| formula | symmetry | system | expt. | method | magnetic moment [μB/atom] |
|---|---|---|---|---|---|
| Fe4Rh | I4/m | - | Fe0.8Rh0.2 (alloy): saturation moment per atom = 2.42 μB | r²SCAN | 2.43 |
| orthorhombic Ag₂ZnAl | Pmm2 | - | - | r²SCAN | 0.00 |
| tetragonal La₁₅Y₄Mg | P4/mmm | - | - | r²SCAN | 0.00 |
| tetragonal Mg₆MnCrO₈ | P4/mmm | - | - | r2SCAN+U | 0.56 |
| tetragonal AgCrTeF₂ | P4/mmm | - | - | r²SCAN | 0.00 |
| hexagonal V₅MoN₆ | P-62m | - | - | r²SCAN | 0.00 |
| La2Al2B9 | I4/mmm | - | - | r²SCAN | 0.00 |
| triclinic C₁₉N | P-1 | - | - | r2SCAN+rVV10 | 0.00 |
| UO3 | I41/amd | - | - | r²SCAN | 0.00 |
| orthorhombic ZrNbCo | Imma | - | - | r²SCAN | 0.00 |
| trigonal UCu₂P₂ | P-3m1 | (10-10)-plane biaxial strain: +2.25%, cell clamped out of plane | - | PBEsol+SOC | 0.35 |
| tetragonal ScTi₂Cu₄ | I4/mmm | - | - | r²SCAN | 0.00 |
| rhombohedral Tl₄ZrTe₄ | R-3 | - | - | r2SCAN+rVV10 | 0.00 |
| L12 MnPt₃ | Pm-3m | - | saturation moment per atom = 1.01 μB | r2SCAN+rVV10 | 1.15 |
| monoclinic Na₃La₂NpSe₆ | C2/m | - | - | r2SCAN+rVV10 | 0.00 |
| triclinic FeV₃O₈ | P-1 | - | - | r2SCAN+U | 0.00 |